ScTiO (P4/nmm)
functional: r²SCAN
ρ_calc: 4.49 g/cm3
E_compound − E_competing phases: 28 meV per atom
electronic DOS g(EF): 0.60 per eV per atom

SrCoPdAs2 (I-4m2)
functional: r²SCAN
net magnetization: 0.00 μB per atom

K2BaTa2O7 (I4/mmm)
functional: r²SCAN
wavenumber of the lowest-lying optical phonon at the Brillouin zone centre (negative if imaginary): 69.08 1/cm
average high-frequency dielectric constant: 3.938
direction-averaged n(0): 1.984
double refraction (ne − no): -0.135

C16H11ClN2OS2 (P-1)
functional: r2SCAN+rVV10 shifted to the HSE06 gap
long-wavelength index of refraction: 1.88
electronic contribution to the dielectric constant: 3.55
refractive index at a wavelength of 589 nm: 1.97
zero-frequency electronic birefringence Δn(0): 0.442
Δn(589 nm): 0.550
Abbe number: 11

KBr(100)/InSb(100) interface
functional: r2SCAN+rVV10
ideal work of separation (W_sep): 0.302 J/m²
minimum atom–atom distance between film and substrate: 3.17 Å
interfacial dipole energy: -1.14 eV

ZnIrAsO6 (P-31c)
functional: r²SCAN
remark: may be too low, without LO-TO splitting
frequency of the highest phonon mode: 717 1/cm

KCuVCl5 (C2/c)
functional: r2SCAN+U
Curie temperature: 23 K
T_ord (mean field): 28 K
TCW: 28 K
magnon band width: 11 meV
Dsw: 61 meV Å²
exchange stiffness constant: 0.25 pJ/m

LaAsTe(101)/CuAlTe2(001) interface
functional: r2SCAN+rVV10
ideal work of separation (W_sep): 0.40 J/m²
minimum atom–atom distance between film and substrate: 2.59 Å
interfacial dipole energy: -1.06 eV

Pd2PtSn (P4/mmm), -3% biaxial strain parallel to (001)
functional: vdW-DF2
wavenumber of the lowest-lying optical phonon at the Brillouin zone centre (negative if imaginary): 60.64 1/cm

Ca2Al(SO4)2ClF2·4H2O (I4/m)
functional: r²SCAN
mn* parallel to the (001) plane: 0.53 m_0
c-axis electron effective mass: 0.51 m_0

InGaAs (In content 43.75%)–In0.4375Al0.125Ga0.4375As heterointerface on GaAs(001)
functional: HSE06 + SOC
band offset CBM(In0.4375Al0.125Ga0.4375As) − CBM(In0.4375Ga0.5625As): 0.156 eV
band offset VBM(In0.4375Ga0.5625As) − VBM(In0.4375Al0.125Ga0.4375As): 0.0613 eV
calculated Eg(In0.4375Ga0.5625As): 0.784 eV
calculated Eg(In0.4375Al0.125Ga0.4375As): 1.00 eV

C7H8AgN5O3 (P-1)
functional: r2SCAN+rVV10
calculated Eg: 2.11 eV

thallium indium sulfide-III (P6_3/mmc), valence-band holes
functional: r2SCAN + SOC
remark: The undoped crystal's own electrons and holes change the coefficient by 10 μV/K or more up to 10¹⁸ per cm³ at 600 K and up to 10¹⁹ at 900 K, and the second set's often at heavier doping and lower temperature too. Those values hang on the gap, and on giving electrons and holes the same relaxation time. r2SCAN usually makes a gap too narrow. HSE06 gives these bands a gap of 0.82 eV
absolute Seebeck coefficient S(T = 600 K) at doping level N = 1e+18 cm⁻³: 450 μV/K
absolute Seebeck coefficient S(T = 600 K) at doping level N = 1e+19 cm⁻³: 357 μV/K
absolute Seebeck coefficient S(T = 600 K) at doping level N = 1e+20 cm⁻³: 169 μV/K

titanium disulphide (R-3m)
functional: r2SCAN+rVV10
volume: 19.6 Å³/atom
lab value: TiS2 (C2/m): volume = 39.12 Å³/atom (diffraction)

KMo4Se2S6 (P-1)
functional: r²SCAN
net magnetization: 0.00 μB per atom

BaDyCuTe3 (Cmcm), calculated at 300 K
functional: r2SCAN+rVV10
ω at 50% κph accumulation (100 nm grains): 40 1/cm
ω at 90% κph accumulation (100 nm grains): 98 1/cm

Nb7B4C4 (Immm)
functional: r²SCAN
imaginary part of the interband dielectric function at 0.5 eV: 44
imaginary part of the interband dielectric function at 0.75 eV: 33
imaginary part of the interband dielectric function at 1 eV: 30
imaginary part of the interband dielectric function at 1.25 eV: 27
imaginary part of the interband dielectric function at 1.5 eV: 26
imaginary part of the interband dielectric function at 2 eV: 33

Ti5VS10 (P-1)
functional: r²SCAN
modulus of rigidity: 45.3 GPa
tensile modulus: 108 GPa
ν: 0.19
ρ_calc: 3.43 g/cm3
B: 54.9 GPa
universal elastic anisotropy (AU): 0.51

CdSnAsP (I212121)
functional: GW (G0W0 from r2SCAN)
calculated Eg: 0.66 eV

Mn3Pt (P-4m2)
functional: r²SCAN
compression modulus: 122 GPa
lab value: Mn3Pt (Pm-3m): bulk modulus = 111 GPa

Ba2W3O10 (C2/m), (11-1) surface
functional: r²SCAN
surface energy: 0.81 J/m²

gallium monosulfide (P-6m2)
functional: r2SCAN+rVV10 and r2SCAN
maximum e33 over all directions: 0.14 C/m²
effective d33 along the optimum direction: 1.6 pC/N
max. shear d coefficient: 3.2 pC/N
hydrostatic charge coefficient dh (absolute value): 0.0 pC/N
maximum longitudinal piezoelectric voltage coefficient: 18.8 mV m/N
(k_t²)_max: 0.2 %

InSi2 (R-3m)
functional: r²SCAN
volume: 21.2 Å³/atom

GeSe(100)/PbSe(111) interface
functional: r2SCAN+rVV10
ideal work of separation (W_sep): 0.367 J/m²
minimum atom–atom distance between film and substrate: 3.31 Å
interfacial dipole energy: 0.0198 eV

Rb4SrU3S12 (Im-3m)
functional: HSE06
calculated fundamental gap including spin–orbit effects: 0.88 eV

dipotassium hexabromoosmate(110) slab (C2/m), 17.6 Å thick film
functional: r²SCAN
calculated Eg: 0.29 eV

silver mercuric iodide (P-42m)
functional: optB88-vdW
volume: 38.8 Å³/atom
lab value: volume = 36.41 Å³/atom (diffraction)

ScMo5 (C2/m), (100) surface, 9.6 Å film
functional: r²SCAN
work function Φ: 3.94 eV

K2NpSbTe4 (P2/m)
functional: r2SCAN+rVV10
electron DOS mass mde: 0.34 m_0
CB effective density of states at 300 K: 5.1e+18 per cm³
energy of the next same-spin conduction band above the lowest conduction band: 0.14 eV
effective mass (holes): 4.9 m_0
hole density-of-states effective mass: 3.4 m_0
effective valence band density of states (300 K): 1.6e+20 per cm³

Ti6GeSb2 (P-62m)
functional: r²SCAN
size of the Sb NMR quadrupolar coupling CQ: 61.8 MHz
highest Sb NQR frequency: 18.5 MHz

SrAuSi3(101) slab (I4mm), terminated by half a plane of Sr, with Si beneath
functional: r²SCAN
surface energy averaged over both terminations: 0.93 J/m²
mean tensile surface stress τ (in-plane average): 0.6 N/m

P-3m1 MgCl2(0001) on R-3m Ca2Pt3O8(0001)
functional: r2SCAN+rVV10
ideal work of separation (W_sep): 0.289 J/m²
minimum atom–atom distance between film and substrate: 3.17 Å
interfacial dipole energy: 0.0288 eV